When monoclinic SrAlSiN3 in P21, No. 4 is calculated with r²SCAN, the hydrostatic pressure coefficient of the energy gap is -0.7 meV/GPa, the calculated volumetric deformation potential of the energy gap is 0.12 eV, the calculated logarithmic volume derivative of the minimum direct bandgap is -1.43 eV and the modulus of hydrostatic compression is 172 GPa.
We ran r²SCAN on rhombohedral Ba4TiRu3O12 in R-3m, No. 166 and found that its hydrostatic pressure coefficient of the energy gap is -11.3 meV/GPa, its calculated volumetric deformation potential of the energy gap is 1.50 eV, its calculated logarithmic volume derivative of the minimum direct bandgap is 1.00 eV, its logarithmic volume derivative of the magnetic moment is 0.68 and its modulus of hydrostatic compression is 133 GPa.
We ran r2SCAN+U+rVV10 on triclinic FeH10C8O12 in P-1, No. 2 and found that its hydrostatic pressure coefficient of the energy gap is -154 meV/GPa, its calculated volumetric deformation potential of the energy gap is 3.61 eV, its calculated logarithmic volume derivative of the minimum direct bandgap is 3.57 eV, its logarithmic volume derivative of the magnetic moment is -0.03 and its modulus of hydrostatic compression is 23.4 GPa.
When tetragonal Mg4Sb2O in I4/mmm, No. 139 is calculated with r²SCAN, the hydrostatic pressure coefficient of the energy gap is 31.6 meV/GPa, the calculated volumetric deformation potential of the energy gap is -2.16 eV, the calculated logarithmic volume derivative of the minimum direct bandgap is -1.87 eV and the modulus of hydrostatic compression is 68.4 GPa.
We ran r2SCAN+rVV10 on tetragonal LaBiOS2 and found that its hydrostatic pressure coefficient of the energy gap is -24.9 meV/GPa, its calculated volumetric deformation potential of the energy gap is 1.60 eV, its calculated logarithmic volume derivative of the minimum direct bandgap is 1.58 eV and its modulus of hydrostatic compression is 64.1 GPa.
When orthorhombic Co6OF11 in Amm2, No. 38 is calculated with r2SCAN+U, the hydrostatic pressure coefficient of the energy gap is -30.9 meV/GPa, the calculated volumetric deformation potential of the energy gap is 3.61 eV, the logarithmic volume derivative of the magnetic moment is 0.11 and the modulus of hydrostatic compression is 117 GPa.
We ran r2SCAN+U on orthorhombic BaCe2O4 in Pnma, No. 62 and found that its hydrostatic pressure coefficient of the energy gap is -37.3 meV/GPa, its calculated volumetric deformation potential of the energy gap is 3.48 eV, its calculated logarithmic volume derivative of the minimum direct bandgap is 3.37 eV, its logarithmic volume derivative of the magnetic moment is 0.07 and its modulus of hydrostatic compression is 93.3 GPa.
When Sr3Cu3(PO4)4 in P21/c is calculated with r²SCAN, the hydrostatic pressure coefficient of the energy gap is 1.2 meV/GPa, the calculated volumetric deformation potential of the energy gap is -0.08 eV, the calculated logarithmic volume derivative of the minimum direct bandgap is -0.17 eV, the logarithmic volume derivative of the magnetic moment is 0.07 and the modulus of hydrostatic compression is 69.5 GPa.
We ran r²SCAN on NbFeAs in F-43m and found that its hydrostatic pressure coefficient of the energy gap is -1.5 meV/GPa, its calculated volumetric deformation potential of the energy gap is 0.31 eV, its calculated logarithmic volume derivative of the minimum direct bandgap is -1.63 eV and its modulus of hydrostatic compression is 202 GPa.
We ran r²SCAN on rhombohedral Mg2Cr3TiS8 in R-3m, No. 166 and found that its hydrostatic pressure coefficient of the energy gap is 1.4 meV/GPa, its calculated volumetric deformation potential of the energy gap is -0.12 eV, its calculated logarithmic volume derivative of the minimum direct bandgap is -0.41 eV, its logarithmic volume derivative of the magnetic moment is 0.36 and its modulus of hydrostatic compression is 86.6 GPa.
When green phase Gd211 is calculated with r²SCAN, the hydrostatic pressure coefficient of the energy gap is 6.8 meV/GPa, the calculated volumetric deformation potential of the energy gap is -0.85 eV, the calculated logarithmic volume derivative of the minimum direct bandgap is 0.51 eV, the logarithmic volume derivative of the magnetic moment is 0.03 and the modulus of hydrostatic compression is 125 GPa.
When Ag2BeSnS4 in I-4 is calculated with r²SCAN, the hydrostatic pressure coefficient of the energy gap is 30.9 meV/GPa, the calculated volumetric deformation potential of the energy gap is -2.04 eV, the calculated logarithmic volume derivative of the minimum direct bandgap is -2.04 eV and the modulus of hydrostatic compression is 66.1 GPa.
When tetragonal ordered Ba0.5Sr0.5Te in P4/mmm, No. 123 is calculated with r2SCAN+rVV10, the hydrostatic pressure coefficient of the energy gap is -66.3 meV/GPa, the calculated volumetric deformation potential of the energy gap is 2.27 eV, the calculated logarithmic volume derivative of the minimum direct bandgap is 2.27 eV and the modulus of hydrostatic compression is 34.2 GPa.
We ran r2SCAN+rVV10 on monoclinic C14H8Se2 in P21/c, No. 14 and found that its hydrostatic pressure coefficient of the energy gap is -46.4 meV/GPa, its calculated volumetric deformation potential of the energy gap is 0.50 eV, its calculated logarithmic volume derivative of the minimum direct bandgap is 0.50 eV and its modulus of hydrostatic compression is 10.7 GPa.
We ran r2SCAN+rVV10 on triclinic C8H8Cl2N4 in P-1, No. 2 and found that its hydrostatic pressure coefficient of the energy gap is -140 meV/GPa, its calculated volumetric deformation potential of the energy gap is 1.77 eV, its calculated logarithmic volume derivative of the minimum direct bandgap is 1.77 eV and its modulus of hydrostatic compression is 12.6 GPa.
We ran r²SCAN on alpha-zinc diphosphide in P43212, No. 96 and found that its hydrostatic pressure coefficient of the energy gap is -18.1 meV/GPa, its calculated volumetric deformation potential of the energy gap is 1.40 eV, its calculated logarithmic volume derivative of the minimum direct bandgap is 1.09 eV and its modulus of hydrostatic compression is 77.4 GPa. When it is measured, the bulk modulus is 63.6 GPa (single crystal, ultrasonic velocities).